Simulation summary

compound	space group	case	theory	electronic heat capacity coefficient γ [mJ/(mol K²)]	experiment
NbAu	Cmme	(100) surface, 3.6 Å film	PBEsol+DMFT	5.598	-
CoPt	P-3m1	-	PBEsol+DMFT	50.52	-
trigonal CsCuIrCl6	P312	-	PBEsol+DMFT	46.026	-
hexagonal Ti2SnO	P63/mmc	-	PBEsol+DMFT	8.568	-
tetragonal V2CrIr9	P4/mmm	-	PBEsol+DMFT	43.06	-
Rh3NiAl4	P4/mmm	-	PBEsol+DMFT	9.560	-
orthorhombic CoB	Pnma	-	PBEsol+DMFT	0.488	Sommerfeld coefficient 0.66 mJ/(mol K²)
tetragonal HfZrRuZn	I4/mmm	-	PBEsol+DMFT	2.676	-
hexagonal VC2	P6/mmm	on the lattice of VB2	PBEsol+DMFT	6.633	-
CsCl-type FeAl	-	-	PBEsol+DMFT	10.996	-
tetragonal Mg3NiAu2	P4/mmm	-	PBEsol+DMFT	5.616	-
rhombohedral RuCoNi2	R-3m	-	PBEsol+DMFT	47.32	-
tetragonal CaIrNiSi2	I-4m2	-	PBEsol+DMFT	7.470	-
cubic CsVP2	Fd-3m	-	PBEsol+DMFT	4.128	-
tetragonal Ti4IrCu3	P4mm	-	PBEsol+DMFT	14.904	-
orthorhombic Ru2NiPt8Au	Pmm2	1 + 1 superlattice	PBEsol+DMFT	60.92	-
tetragonal NiPtAl2	I-4m2	-	PBEsol+DMFT	2.452	-
cubic MnGa4	Im-3m	-	PBEsol+DMFT	19.270	Sommerfeld coefficient 9.15 mJ/(mol K²) (at low temperatures, by relaxation calorimetry, on several crystals glued together)
Ti3Ru	Fm-3m	at 5 GPa	PBEsol+DMFT	22.752	-
tetragonal Y2PdAg	P4/mmm	-	PBEsol+DMFT	7.792	-
Ta5VCN5	P3m1	-	PBEsol+DMFT	6.78	-
monoclinic BaAgNiAl5	C2/c	-	PBEsol+DMFT	6.216	-
orthorhombic Ta2Mn3Al	Cmmm	+2.4% biaxial strain in the (001) plane	PBEsol+DMFT	33.012	-
orthorhombic perovskite SrMoO3	Imma	+1.6% biaxial strain in the (001) plane, other dimensions held	PBEsol+DMFT	7.650	SrMoO3 (Imma): Sommerfeld coefficient 7.9 mJ/(mol K²) (roughly, from the heat capacity, on single crystals)